{"compound": "2H-SnS2", "space_group": "P-3m1", "system": "-2% uniaxial strain along [1-100]", "method": "rev-vdW-DF2", "softest optical mode frequency at q = 0 (negative if unstable) [cm-1]": 193.6, "average lattice thermal conductivity at 300 K [W m-1 K-1]": 10.21, "κL (⊥ c, 300 K) [W m-1 K-1]": 14.03, "lattice contribution to the c-axis thermal conductivity at 300 K [W m-1 K-1]": 2.549, "lattice thermal conductivity (κxx + κyy + κzz)/3 at 300 K with one isotope per element [W m-1 K-1]": 10.42, "experimental value": "SnS2 (P-3m1): thermal conductivity = 3.45 W/(m K) (nanostructure, 16 nm, in the basal plane, 295 K, microfabricated thermoelectric measurement platform)"}
{"compound": "Be3Cd5S8", "space_group": "R3m", "method": "r2SCAN", "softest optical mode frequency at q = 0 (negative if unstable) [cm-1]": 21.64, "average lattice thermal conductivity at 300 K [W m-1 K-1]": 2.440, "κL (⊥ c, 300 K) [W m-1 K-1]": 2.408, "lattice thermal conductivity (κxx + κyy + κzz)/3 at 300 K with one isotope per element [W m-1 K-1]": 2.475}
{"compound": "trigonal ZrSc2Ba3O9", "space_group": "P-3m1, trigonal", "system": "ε_biax = +4.5% in the (11-20) plane", "method": "MACE-MPA-0 (machine-learned potential)", "softest optical mode frequency at q = 0 (negative if unstable) [cm-1]": 47.95}
{"compound": "MgZn2SSe2", "space_group": "I-4m2", "method": "PBEsol", "softest optical mode frequency at q = 0 (negative if unstable) [cm-1]": 61.30, "average high-frequency dielectric constant": 6.012, "zero-frequency electronic refractive index (directional average)": 2.452}
{"compound": "tetragonal La2YMgO", "space_group": "P4/mmm, tetragonal", "method": "PBEsol", "softest optical mode frequency at q = 0 (negative if unstable) [cm-1]": 79.57, "phonon-limited in-plane resistivity ρab at 300 K [μΩ-cm]": 32.06, "c-axis ρe-ph at 300 K [μΩ-cm]": 34.07, "λe-ph": 0.528, "electronic MFP λe (T = 300 K) [nm]": 4.125}
{"compound": "hexagonal ScYCO", "space_group": "P6_3mc, hexagonal", "method": "r2SCAN", "softest optical mode frequency at q = 0 (negative if unstable) [cm-1]": 79.81, "average high-frequency dielectric constant": 7.665, "zero-frequency electronic refractive index (directional average)": 2.768}
{"compound": "trigonal InBaO6I", "space_group": "P312, trigonal", "method": "PBEsol", "softest optical mode frequency at q = 0 (negative if unstable) [cm-1]": 92.51, "average high-frequency dielectric constant": 3.500, "zero-frequency electronic refractive index (directional average)": 1.871, "Δn (ne − no)": -0.135}
{"compound": "orthorhombic AgLaBaS3", "space_group": "Cmcm, orthorhombic", "method": "r2SCAN", "softest optical mode frequency at q = 0 (negative if unstable) [cm-1]": 48.26}